crystal  space group  system  method  result  experiment
AlB2N3  Imm2  ε = -1.5% along [010], all other strain components zero  LAK  calculated energy gap 4.23 eV  -
BaCo3(P2O7)2  P21/c  -  r2SCAN+U  lattice vibrational free energy at 50 K 89 meV per atom; lattice vibrational free energy at 100 K 87 meV per atom; lattice vibrational free energy at 200 K 79 meV per atom; lattice vibrational free energy at 298 K 65 meV per atom; lattice vibrational free energy at 600 K -12 meV per atom; lattice vibrational free energy at 1000 K -165 meV per atom  -
BiSc2O5 (bismuth scandium oxide)  Cc  -  r2SCAN+rVV10  crystal density 6.14 g cm⁻³; decomposition energy ΔEd (compound minus competing phases) 58 meV per atom; crystal binding energy relative to isolated atoms 5.98 eV atom⁻¹  -
ordered Hf0.5Zr1.5Ni  Fmm2  -  r²SCAN  ρλ along the worst axis 19.8 ×10⁻¹⁶ Ω m²  -
Au-Ni-In compound Au3Ni4In2  C2/m  under biaxial strain of +2% in the (001) plane  HSE03+SOC  DOS within ~0.2 eV of EF 0.403 states/eV per atom  -
HgAs2O6  P-31m  electrons  r2SCAN + spin-orbit coupling  Seebeck coefficient (1e+18 cm⁻³ doping, 900 K) -448 uV/K; Seebeck coefficient (1e+19 cm⁻³ doping, 900 K) -255 uV/K; Seebeck coefficient (1e+20 cm⁻³ doping, 900 K) -96 uV/K  -
Bi2Te3-type indium(III) telluride  R-3m  -1.2% uniaxial deformation along [0001]  rVV10  softest optical mode frequency at q = 0 (negative if unstable) 15.85 cm^-1  -
KTl(BH4)2  R-3m  -  r2SCAN + spin-orbit coupling  spin splitting ΔEVB 0.00 meV; VB spin-splitting coefficient α 0.00 eV Å; spin-splitting energy ΔE (CB) 0.00 meV; linear spin-splitting coefficient of the conduction band 0.00 eV Å  -
Co2MnGe (cobalt manganese germanide)  Fm-3m  -  r²SCAN  ΔHf -0.27 eV atom⁻¹  formation enthalpy -126.4 kJ/mol (powder, 298 K, high-temperature direct synthesis calorimetry)
barium dititanate (BaTi2O5)  Pnma  point defect V_{Ti}, on the 4c site with fractional coordinates (0.15, 0.25, 0.59)  r2SCAN with HSE06 band edges  unpaired-spin count for q = +3 1; unpaired-spin count for q = +2 0.00; unpaired-spin count for q = +1 1; unpaired-spin count for q = 0 0.00; unpaired-spin count for q = -1 1  -
Rb2TiF8 (rubidium titanium fluoride)  C2/m  -  r²SCAN  VB1–VB2 splitting 0.01 eV  -
Mg3PN  R-3c  -  r²SCAN  P 3p PDOS per atom integrated over occupied states 5.0; occupied P 3p band centre relative to the VBM -2.11 eV; N 2p PDOS per atom integrated over occupied states 5.1; occupied N 2p band centre relative to the VBM -2.85 eV  -